{"compound": "ZnCo(TeO3)Br2", "space_group": "Pccn, #56", "method": "r2SCAN+U+rVV10", "volume [A^3/atom]": 20.0}
{"compound": "Li2BiSbS2Cl4", "space_group": "Amm2, #38", "method": "rev-vdW-DF2", "remark": "doubtful: two programs disagree under rev-vdW-DF2", "volume [A^3/atom]": 21.6}
{"compound": "AuCrS2", "space_group": "R3m, #160", "method": "DFT-r2SCAN", "volume [A^3/atom]": 18.1, "measured": "volume 18.78 Å³/atom (diffraction)"}
{"compound": "CrVO4-type VPO4", "method": "DFT-r2SCAN", "volume [A^3/atom]": 10.7, "measured": "volume 10.65 Å³/atom (diffraction)"}
{"compound": "MgZn3Se2TeS", "space_group": "Cm, #8", "method": "DFT-r2SCAN", "volume [A^3/atom]": 24.1}
{"compound": "HgO", "space_group": "P63/mmc, #194", "method": "r2SCAN+D4", "volume [A^3/atom]": 16.8, "measured": "HgO (Imm2): volume 16.13 Å³/atom (diffraction)"}
{"compound": "Ti4GaSn", "space_group": "P-6m2, #187", "system": "+0.5% isotropic strain within the (0001) plane", "method": "DFT-r2SCAN", "volume [A^3/atom]": 17.3}
{"compound": "K3Sr2US6", "space_group": "C2/m, #12", "method": "r2SCAN+rVV10", "volume [A^3/atom]": 27.7}
{"compound": "Cs2NaHoCl6", "space_group": "Fm-3m", "method": "r2SCAN+rVV10", "volume [A^3/atom]": 29.8}
{"compound": "B3NP2", "space_group": "Imm2, #44", "system": "+3% uniaxial deformation along [010]", "method": "GFN1-xTB (tight binding)", "volume [A^3/atom]": 9.9}
{"compound": "Ti3Cu", "space_group": "Pm-3n", "method": "EAM (force field)", "volume [A^3/atom]": 16.5, "measured": "Ti3Cu (P4/mmm): volume 15.53 Å³/atom (diffraction)"}
{"compound": "Ta5Rh", "space_group": "P4/mmm, #123", "system": "-2% isotropic strain within the (001) plane", "method": "r2SCAN+SOC", "volume [A^3/atom]": 17.0}
{"compound": "Ti2FeIr2PdAl2", "space_group": "P-4m2, #115", "method": "DFT-PBEsol", "volume [A^3/atom]": 13.7}
{"compound": "LaPt2ZnGa", "space_group": "I-4m2, #119", "method": "DFT-r2SCAN", "volume [A^3/atom]": 19.7}
{"compound": "CO2", "space_group": "P42/mnm, #136", "system": "at p = 4 GPa", "method": "r2SCAN+D3(BJ)", "volume [A^3/atom]": 11.3, "measured": "CO2 (Pa-3) at ambient pressure: volume 14.82 Å³/atom (150 K, diffraction)"}
{"compound": "La7PtBr12", "space_group": "R-3", "method": "r2SCAN+rVV10", "volume [A^3/atom]": 34.9}
{"compound": "Sr2GeSe2S2", "space_group": "P21/m, #11", "method": "r2SCAN+rVV10", "volume [A^3/atom]": 26.2}
{"compound": "BaLaAl4", "space_group": "F-43m, #216", "method": "DFT-r2SCAN", "volume [A^3/atom]": 23.7}
{"compound": "Hf5Zn3", "space_group": "P4/mmm, #123", "system": "-3% isotropic strain within the (001) plane", "method": "DFT-r2SCAN", "volume [A^3/atom]": 18.7}
{"compound": "AuHg3Br", "space_group": "R-3m", "method": "r2SCAN+rVV10", "volume [A^3/atom]": 27.8}
{"compound": "Hg3Se2S", "space_group": "Cc, #9", "method": "DFT-HSE06", "volume [A^3/atom]": 28.2}
{"compound": "SrPtSn", "space_group": "P213, #198", "method": "r2SCAN+rVV10", "volume [A^3/atom]": 28.0, "measured": "SrPtSn (Pnma): volume 23.97 Å³/atom (diffraction)"}
{"compound": "DyCo2Si2", "space_group": "I4/mmm, #139", "method": "DFT-PBEsol", "volume [A^3/atom]": 14.1, "measured": "volume 15.10 Å³/atom (diffraction)"}
{"compound": "C32H30Mn2N2O10", "space_group": "P-1, #2", "method": "r2SCAN+rVV10", "volume [A^3/atom]": 9.3}